Simulation summary

rutile VO₂, -3.6% [001] uniaxial strain by GGA-PBE → volume 9.8 Å³/atom; vs observed: unstrained VO2 (P42/mnm): volume 9.77 Å³/atom (diffraction)